Computed values

formula; symmetry; case; theory; remark; result; expt.
GdAuTe2; P-421m; -; r2SCAN+rVV10 shifted to the HSE06 gap; -; "calculated onset above band gap 0.06 eV; onset of direct absorption at 10 per μm 2.04 eV; direct absorption at 589 nm 13 per μm; efficiency of an ideal solar cell 0.5 μm thick by direct absorption 24.9 %"; -
Cu2NpRuO8; Cmmm; 99Ru Mössbauer spectrum; DFT-r2SCAN; -; "isomer shift against Ru metal (Ru) 0.14 mm/s; quadrupole coupling (Ru) 0.40 mm/s; field gradient Vzz (Ru) 5.20 ×10²¹ V/m²; field gradient's asymmetry (Ru) 0.12"; -
ScMg5; Cmmm; -; DFT-r2SCAN; -; states at the Fermi level per eV per atom of its element (Sc 3d) 1.77; -
InGaSeS; P-3m1; -; HSE06+D3; relaxed again to a c axis 11% shorter than its try's; "bulk modulus in HSE06 36 GPa; shear modulus in HSE06 21 GPa; Young's modulus 53.1 GPa"; -
cubic Rb2O (111)/trigonal Ge2Sb2Te5 (0001); -; -; r2SCAN+rVV10 with HSE06 band edges; -; "valence offset (film less substrate) -0.32 eV; conduction offset (film less substrate) 2.10 eV"; -
NaAmSe2; R-3m; -; r2SCAN+rVV10; -; "sizes of spin moments (with spin-orbit coupling, Am) 5.79 μB; net spin moment (with spin-orbit coupling) 5.85 μB per formula unit"; -
ordered Sc0.5Al0.5N; Pmc21; -; DFT-r2SCAN; -; net magnetic moment 0.0 μB/atom; -
S; C2/c; pressure: 8 GPa; HSE06+D3; doubtful; hole mass (harmonic mean over directions) 1.273 m_e; -
RbErZnTe3; Cmcm; -; r2SCAN+rVV10; -; bulk modulus 24 GPa; -
ScRu6P4; P-6m2; -; DFT-r2SCAN; -; phonon energy below which half of the resistivity at 77 K lies 14 meV; -
La3MoO6; P-1; -; DFT-r2SCAN; -; net magnetic moment 0.0 μB/atom; -
MgSc3Ru2; P4/mmm; -; HSE12; -; density of states within about 0.4 eV of the Fermi level 0.424 states/eV per atom; -
VAgAl; P4/nmm; -; DFT-r2SCAN; -; "states at the Fermi level per eV per atom of its element (V 3d) 0.84; states at the Fermi level per eV per atom of its element (Ag 4d) 0.041; states at the Fermi level per eV per atom of its element (Al 3p) 0.18"; -
NbP; P-6m2; -; DFT-r2SCAN; -; mean interband ε2 from 800 to 2500 nm 20; -
SrRh2SnSb; P4/nmm; -; DFT-r2SCAN; -; "mean Bader charge (Sr) 1.41 e; mean Bader charge (Rh) -0.84 e; mean Bader charge (Sn) 0.27 e; mean Bader charge (Sb) 0.01 e"; -
3R-NbS2; -; -; r2SCAN+rVV10 shifted to the HSE06 gap; -; "calculated onset above band gap 0.14 eV; onset of direct absorption at 10 per μm 0.73 eV; direct absorption at 589 nm 13 per μm; efficiency of an ideal solar cell 0.5 μm thick by direct absorption 15.0 %"; -
Mg4Te3Se; P-4m2; electrons; HSE06 + SOC; -; "highest power factor over relaxation time (with a coefficient of at least 100 microvolt per K, 600 K) 5.1 ×10¹⁰ W/(m K² s); highest power factor over relaxation time (with a coefficient of at least 100 microvolt per K, 900 K) 10 ×10¹⁰ W/(m K² s)"; -
SrAgAsO4; Imma; -; DFT-r2SCAN; -; "field gradient Vzz (Ag) -18.9 ×10²¹ V/m²; field gradient's asymmetry (Ag) 0.64; field gradient Vzz (Sr) -8.60 ×10²¹ V/m²; field gradient's asymmetry (Sr) 0.37; quadrupole coupling size (Sr) 63.4 MHz; highest NQR line (Sr) 10.4 MHz"; -
Cs2Tb6N2Te7; C2/m; -; r2SCAN+rVV10; -; bulk modulus 37 GPa; -
CaPo; Fm-3m; -; r2SCAN+rVV10; -; "highest phonon frequency 213 cm-1; highest longitudinal phonon frequency at gamma 199 cm-1; mean phonon frequency 109 cm-1; Debye temperature of the mean phonon frequency 210 K; widest phonon gap 50 cm-1; zero point energy 20.3 meV/atom"; -
SrSn4(PO4)6; R-3; -; DFT-r2SCAN; -; "rms displacement along one axis at 298 K (Sr) 0.158 Å; rms displacement along one axis at 298 K (Sn) 0.067 Å; rms displacement along one axis at 298 K (P) 0.069 Å; rms displacement along one axis at 298 K (O) 0.105 Å"; -
Hf3TiAs2P2; P3m1; -; DFT-r2SCAN; -; "unscreened plasma energy of free electrons 2.82 eV; least unscreened plasma energy over polarisations 2.07 eV; lowest plasmon 19.60 eV; sunlight absorbed by an opaque piece 46 %; daylight through a 10 nm film 26 %; width of hyperbolic range 0.00 eV"; -
Rb3Bi2ZrTe6; C2/m; -; r2SCAN+rVV10; -; Curie Weiss temperature 23 K; -
rock-salt ZrN; Fm-3m; -1.6% (110) biaxial strain; DFT-PBEsol; -; "electron-phonon coupling constant λ 0.663; electrons' mean free path at 300 K 6.533 nm"; unstrained ZrN (Fm-3m): electron–phonon coupling constant = 0.6266 (by McMillan's formula)
VCr4Al; F-43m; -; DFT-r2SCAN; -; "unscreened plasma energy of free electrons 4.06 eV; lowest plasmon 20.71 eV; plasmonic quality −ε1/ε2 at 633 nm 0.03; sunlight absorbed by an opaque piece 34 %; daylight through a 10 nm film 9 %; mean interband ε2 from 800 to 2500 nm 53"; -
LuGeTe3; P-31m; -; DFT-HSE06; -; "calculated least direct gap 1.57 eV; calculated band gap with spin-orbit coupling 0.91 eV; calculated least direct gap with spin-orbit coupling 1.48 eV"; -
YRhZn; P-62m; -; DFT-r2SCAN; -; calculated band gap 0.0 eV; -
La3BeInS7; P63; at 600 K; DFT-r2SCAN; -; "frequency below which heat is carried (50%) 34 cm-1; frequency below which heat is carried (90%) 104 cm-1"; -
Co3Ni2; C2/m; -; DFT (LDA); -; net magnetic moment 1.2 μB/atom; Co0.6Ni0.4 (alloy, Fm-3m): saturation moment per atom = 1.33 μB
Ra3AmTa2O9; P-3m1; -; DFT-r2SCAN; -; volume 16 Å³/atom; -
cubic TiN (100)/tetragonal Sr3Ti2O7 (001) stack; -; -; r2SCAN+rVV10; this method failed a lab check: work of separation; work of separation 0.845 J/m²; -
CuCrO4; C2/c; -; DFT-r2SCAN; -; "gap slope with pressure 40.4 meV/GPa; calculated gap slope with log volume -0.46 eV; calculated least direct gap slope with log volume -0.40 eV; log moment slope with log volume 0.03; hydrostatic bulk modulus 11.5 GPa"; -